Calculated properties

LDA gives TlAlSe2 in I4/mcm (+2.25% biaxial strain in the (100) plane) a calculated minimum direct band gap of 0.270 eV.
AM05 predicts that CsCl-type MgY has an electronic density of states near the Fermi level (within about 0.2 eV) of 1.247 states/eV per atom and an average Fermi velocity of 2.895 10⁵ m/s.
LDA gives aluminum arsenide (+4.5% uniaxial deformation along [001]) a lowest zone-center optical phonon frequency (negative if imaginary) of 352.4 cm-1.
PBEsol predicts that hexagonal lithium antimonide has a harmonic mean of the directional hole effective masses of 0.439 m0.
PBE predicts that the (010) surface of La4S5O in Cm (6.4 Å film) has a specific surface energy of 0.66 J m-2.
r2SCAN predicts that ThCa₂S₃ in C2/m, No. 12 has a D_calc of 4.88 g/cm^3, an E_coh of 5.41 eV atom⁻¹ and a density of states at the Fermi level of 0.254 per eV per atom.
PBEsol gives PtThSi₃ in I4mm, No. 107 a ΔEf of -0.84 eV atom⁻¹.
PBEsol predicts that Ga₂Au in Fm-3m, No. 225 (+2.4% strain along [001], no Poisson relaxation) has a lowest zone-center optical phonon frequency (negative if imaginary) of 130.4 cm-1, a phonon-limited basal-plane resistivity at 300 K of 10.25 micro-ohm cm, a c-axis electron-phonon resistivity at 300 K of 9.673 micro-ohm cm, a total EPC strength λ of 0.535 and an electron mean free path (EMFP) at 300 K of 10.85 nm. In the lab, unstrained Ga2Au (Fm-3m) shows a resistivity of 12.9 μΩ cm (293 K, quoted from Jan and Pearson) and a resistivity of 13 μΩ cm (295 K, quoted from Jan et al.). In the lab, unstrained Ga2Au (fluorite, Fm-3m) shows an electron–phonon coupling constant of 0.442 (single crystal, by McMillan's formula, from measured Tc, assuming mu* = 0.1).
PET-MAD-S 1.6 (machine-learned potential) gives PbLiF₃ in Pm-3m, No. 221 a lowest zone-center optical phonon frequency (negative if imaginary) of -77.86 cm-1.
PBE predicts that Cu₄Zr₃Si₄(121) in Immm, No. 71 has an E_ads(H) from DFT-PBE of -0.47 eV.
PBE gives Zn₆S₅Te in Cm, No. 8 (+2% strain along [100], no Poisson relaxation) a harmonic mean of the directional hole effective masses of 0.308 m0, a strain energy of 2.670 meV atom⁻¹ and a uniaxial normal stress (compression negative) of 2.142 GPa.
PBE+D3(BJ) gives a freestanding sheet of ZrBaTe₆ in Amm2, No. 38 (2L) a cleavage energy of 0.55 J m-2.
PBEsol predicts that beryllium in P6₃/mmc, No. 194 has a ρλ along the c-axis of 25.23 10⁻¹⁶ Ω m².
r2SCAN gives Cr4NbN5 in P-6m2 a net magnetization of 0.00 Bohr magnetons per atom.
WC predicts that CsCl-type InLa has an electronic density of states near the Fermi level (within about 0.2 eV) of 0.602 states/eV per atom and an average Fermi velocity of 3.297 10⁵ m/s.
r2SCAN+rVV10 gives rubidium dibromoiodide in R-3m, No. 166 a mean atomic volume of 36.2 Å³/atom.
PBE gives B2 RuSc a bulk elastic modulus of 143 GPa.
r2SCAN predicts that Rb2PdF6 in Fm-3m has a D_calc of 4.18 g/cm^3 and an E_coh of 3.55 eV atom⁻¹.
revPBE gives NiCoIrSi₆ in Imm2, No. 44 an electronic density of states near the Fermi level (within about 0.4 eV) of 0.255 states/eV per atom.
rSCAN gives zincblende silicon carbide (-1% uniaxial deformation along [110]) a harmonic mean of the directional hole effective masses of 0.472 m0. As measured, unstrained SiC (3C, F-43m) has a hole mass of 0.45 m_e.
HSE06 gives La₄O₄S₃ in Amm2, No. 38 a net magnetization of 0.00 Bohr magnetons per atom.
r2SCAN gives K₂ZnCH₆ in Pnma, No. 62 a D_calc of 2.06 g/cm^3, a ΔE vs. competing phases of 36 meV atom⁻¹ and an E_coh of 2.74 eV atom⁻¹.
PBE+D3(BJ) gives cadmium(II) chloride in R-3m, No. 166 (+0.8% uniaxial deformation along [11-20]) (remark: without LO-TO splitting) a highest phonon wavenumber at q = 0 (without LO–TO splitting) of 223 cm-1.
r2SCAN predicts that Al₅GaSb₅As in Pmm2, No. 25 has a CBM effective mass of 0.17 m0.
r2SCAN predicts that HgNaCsTe₂ in I-4m2, No. 119 has a D_calc of 5.55 g/cm^3, a ΔE vs. competing phases of -22 meV atom⁻¹ and an E_coh of 2.23 eV atom⁻¹.
Stillinger-Weber (force field) predicts that ordered Cd₀.₅Hg₀.₅S₀.₅Se₀.₅ in P3m1, No. 156 has a lowest zone-center optical phonon frequency (negative if imaginary) of 64.76 cm-1.
PBEsol gives rocksalt lithium chloride (biaxial ε∥ = -3%, (110) plane) a strain energy of 7.927 meV atom⁻¹ and an average in-plane stress (σxx + σyy)/2 (tensile > 0) of -2.556 GPa.
PBEsol gives ordered LiBr₀.₂₅Cl₀.₇₅ in Pm-3m, No. 221 a bulk elastic modulus of 33 GPa.
r2SCAN predicts that ZrCeBa₂O₆ in C2/m, No. 12 has a mean atomic volume of 16.0 Å³/atom.
revPBE+D3(BJ) gives indium(III) nitride (biaxial ε∥ = +1.5%, (0001) plane) a strain energy of 4.881 meV atom⁻¹ and an average in-plane stress (σxx + σyy)/2 (tensile > 0) of 3.370 GPa.
HSE06 gives cubic cesium silver bismuth chloride a net magnetization of 0.00 Bohr magnetons per atom.
PBEsol gives lithium gallium oxide in I4₁/amd, No. 141 a lowest zone-center optical phonon frequency (negative if imaginary) of 170.2 cm-1.